Calculated properties

At the r²SCAN level, Ca4MgSi2N6 (space group Fddd) (at 600 K) shows a lattice thermal conductivity along the a axis of 3.3 W/(m K), a κ_lat (b axis) of 1.8 W/(m K) and a lattice thermal conductivity along the c axis of 1.9 W/(m K). In the lab, LaPO4 (P21/c) shows a thermal conductivity of 3.61 W/(m K) (polycrystal, 298 K, from thermal diffusivity). According to r²SCAN, rhabdophane-type lanthanum phosphate (at a temperature of 300 K) has a lattice contribution to the thermal conductivity of 4.3 W/(m K), a lattice thermal conductivity without isotope scattering of 4.3 W/(m K), a κL at 100 nm grain size of 3.1 W/(m K), a lattice heat diffusivity of 2.5 mm²/s, a CV of 1.74 MJ/(m³ K) and a Cv-weighted anharmonic phonon linewidth as % of frequency of 1.7. According to r²SCAN, barium metatantalate (space group #12) (at a temperature of 600 K) has a lattice thermal conductivity along the a axis of 2.2 W/(m K), a κ_lat (b axis) of 3.6 W/(m K) and a lattice thermal conductivity along the c axis of 1.6 W/(m K). At the r²SCAN level, Th₂PON (space group #156) (at a temperature of 300 K) shows a lattice thermal conductivity along the a axis of 15 W/(m K), a κ_lat (b axis) of 15 W/(m K) and a lattice thermal conductivity along the c axis of 12 W/(m K). According to r²SCAN, Eu2H3Br (space group P-3m1) (at 300 K) has a lattice contribution to the thermal conductivity of 2.8 W/(m K), a lattice thermal conductivity without isotope scattering of 2.8 W/(m K), a κL at 100 nm grain size of 2.4 W/(m K), a lattice heat diffusivity of 1.7 mm²/s, a CV of 1.61 MJ/(m³ K) and a Cv-weighted anharmonic phonon linewidth as % of frequency of 4.2. According to r2SCAN+U, AgFeF₅ (space group #15) (at a temperature of 300 K) has a lattice thermal conductivity along the a axis of 2.3 W/(m K), a κ_lat (b axis) of 2.5 W/(m K) and a lattice thermal conductivity along the c axis of 2.2 W/(m K). At the r²SCAN level, monticellite (CaMgSiO4) (space group Pnma) (at 600 K) shows a lattice thermal conductivity along the a axis of 2.7 W/(m K), a κ_lat (b axis) of 4.0 W/(m K) and a lattice thermal conductivity along the c axis of 4.1 W/(m K). According to r2SCAN+rVV10, CuAuAl₂Te₄ (space group #82) (at a temperature of 300 K) has a lattice contribution to the thermal conductivity of 1.4 W/(m K), a lattice thermal conductivity without isotope scattering of 1.4 W/(m K), a κL at 100 nm grain size of 0.85 W/(m K), a lattice heat diffusivity of 1.0 mm²/s, a CV of 1.38 MJ/(m³ K) and a Cv-weighted anharmonic phonon linewidth as % of frequency of 3.6.